crystal; symmetry; case; theory; remark; result; measured
CoPd2; C2/m; -; r²SCAN; -; "resistivity times mean free path along worst axis 15.1 ×10⁻¹⁶ Ω m²; spin polarisation of current 48 %"; -
Hf9TaNb2O3; P-3m1; -; LAK; doubtful: it includes the strain energy of another functional's geometry; formation energy -1.09 eV/atom; -
SiO2; I-42d; -; r²SCAN; -; "strongest infrared line 1090 cm-1; strongest infrared line's intensity 1167 km/mol; total infrared intensity 2443 km/mol; highest polar longitudinal frequency 1236 cm-1"; -
Pu2C3-type Yb2C3; -; -; r²SCAN; -; "unscreened plasma energy of free electrons 1.48 eV; lowest plasmon 3.14 eV; width of clear window above plasmon 0.16 eV; plasmonic quality −ε1/ε2 at 633 nm 0.30; sunlight absorbed by an opaque piece 48 %; daylight through a 10 nm film 42 %"; -
TlAgFeCl5; C2/c; -; r²SCAN+U+rVV10; -; formation energy -0.96 eV/atom; -
ordered Mg0.5Zn0.5Al; I4/mmm; -; r²SCAN; -; "plasma frequency 9.61 eV; rms Fermi velocity 13.4 ×10⁵ m/s; resistivity times mean free path 7.36 ×10⁻¹⁶ Ω m²; lowest plasma frequency 9.31 eV; highest plasma frequency 9.75 eV; resistivity times mean free path along best axis 7.14 ×10⁻¹⁶ Ω m²"; -
ZnRh2SnO6; C2/m; -; r²SCAN+rVV10; -; "density 7.07 g/cm³; energy above competing phases 48 meV/atom"; -
Ti3SeTe5; P3m1; -; HSE06+D3(BJ); -; density of states within about 0.2 eV of the Fermi level 0.265 states/eV per atom; -
ordered W0.75Mo2.25Ge; Pm; -; r²SCAN; -; states at Fermi level with spin-orbit coupling 0.46 per eV per atom; -
Tl3Tb2YTe6; C2/m; -; r²SCAN+rVV10; -; "hole mass (normal to the ab plane) 0.16 m_e; hole mass (along a) 0.27 m_e; hole mass (along b) 0.27 m_e"; -
Na2O2; P-62m; -; HSE06; -; "lattice constant a 6.186 Å; lattice constant c 4.452 Å"; a = 6.208, c = 4.46 Å (diffraction)
Cd(XeF2)(BF4)2; P21/c; -; r²SCAN+rVV10; -; "mean Bader basin volume (Cd) 13.2 Å³; mean Bader basin volume (B) 1.0 Å³; mean Bader basin volume (Xe) 32.4 Å³; mean Bader basin volume (F) 14.1 Å³"; -
ScNb2B4; Immm; -; r²SCAN; -; formation energy -0.87 eV/atom; -
WNiB2(101) slab; Pnma; non-spin-polarized; r²SCAN; -; work function 4.60 eV; -
Li2La2Rh4B; I4/mmm; -; r²SCAN; -; "electrons per atom (filled shells, B 2p) 2.3; band centre from the Fermi level (filled shells, B 2p) -4.15 eV"; -
CaGa2S4; Fddd; T = 600 K; r²SCAN; -; "lattice thermal conductivity (a) 1.6 W/(m K); lattice thermal conductivity (b) 1.2 W/(m K); lattice thermal conductivity (c) 0.84 W/(m K)"; -
Ca3Au2Ga7; R-3m; -; r²SCAN; -; formation energy -0.49 eV/atom; -
LaScRhAl4Si2; I4mm; -; a learned potential, on a structure that the potential relaxed and DFT didn't; -; "volume by a learned potential, on a structure that it relaxed and DFT didn't 18.68 Å³ per atom; formation energy by a learned potential, on a structure that it relaxed and DFT didn't -0.677 eV per atom; energy above rivals by a learned potential, on a structure that it relaxed and DFT didn't 79 meV per atom"; -
Ta3Mn2Ru; P4/mmm; -; r²SCAN; -; "states at the Fermi level per eV per atom of its element (Ta 5d) 0.35; states at the Fermi level per eV per atom of its element (Mn 3d) 0.29; states at the Fermi level per eV per atom of its element (Ru 4d) 0.30"; -
AlInP2(100) [zincblende (110)]/AlGaAs2(112) [zincblende (110)], coincidence cell 4; -; -; r²SCAN+rVV10; -; "work of separation 2.05 J/m²; shortest distance across 2.36 Å; interface dipole 0.05 eV"; -
ZrWSi; P-62m; -; PBEsol; -; "shear modulus 97 GPa; Young's modulus 251 GPa"; -
Ca3Au4Si2; C2/m; -; r²SCAN; -; "electrons per atom (filled shells, Au 5d) 9.7; band centre from the Fermi level (filled shells, Au 5d) -4.95 eV; electrons per atom (filled shells, Si 3p) 3.6; band centre from the Fermi level (filled shells, Si 3p) -2.72 eV"; -
Fe8Co2Ni; C2/m; -; r²SCAN; -; net magnetic moment 2.41 μB/atom; -
Sc2ZnIn; P4/mmm; -; LDA; -; formation energy -0.48 eV/atom; -
Pb4CdTe5; Immm; -; PET-OMat-S (machine-learned potential); -; "shear modulus (Hill average) 15.02 GPa; Young's modulus (Hill average) 39.89 GPa; Poisson's ratio (Hill average) 0.328; longitudinal speed of sound in a polycrystal 2.764 km/s; transverse speed of sound in a polycrystal 1.398 km/s; elastic Debye temperature 143.9 K"; -
SiS2; P42/nmc; -; PBEsol; -; "binding energy of a hydrogen-like donor 169.0 meV; orbital radius of a hydrogen-like donor 5.9 Å; static permittivity that screens a point charge 7.3"; -
Ba2AlV2F11; P32; -; r²SCAN+U; -; "shear modulus 23 GPa; Young's modulus 61 GPa"; -
Ag2Pb3Br8; C2/m; -; r²SCAN+rVV10; -; "electrons per atom (filled shells, Ag 4d) 9.9; band centre from the valence band top (filled shells, Ag 4d) -2.22 eV; electrons per atom (filled shells, Pb 6s) 2.0; band centre from the valence band top (filled shells, Pb 6s) -6.60 eV; electrons per atom (filled shells, Pb 6p) 1.4; electrons per atom (filled shells, Br 4p) 5.4"; -
Y3AlC; Pm-3m; -; r²SCAN; -; "electrons per atom (filled shells, Y 4d) 1.9; band centre from the Fermi level (filled shells, Y 4d) -1.69 eV; electrons per atom (filled shells, Al 3p) 2.6; band centre from the Fermi level (filled shells, Al 3p) -1.00 eV; electrons per atom (filled shells, C 2p) 3.4; band centre from the Fermi level (filled shells, C 2p) -1.85 eV"; -
KCuPaS3; Cmcm; -; r²SCAN shifted to the HSE06 gap; -; "refractive index at long wavelengths 2.27; electronic permittivity 5.16; refractive index at 589 nm 2.47; birefringence at long wavelengths 0.246; birefringence at 589 nm 0.406; onset of direct absorption at 1 per μm 2.16 eV"; -
La2Rh3Au; R-3m; -; PBEsol; -; volume 18.9 Å³/atom; -
ReTeS; F-43m; -; r²SCAN; -; "rms displacement along one axis at 0 K (Re) 0.026 Å; rms displacement along one axis at 0 K (Te) 0.033 Å; rms displacement along one axis at 0 K (S) 0.044 Å"; -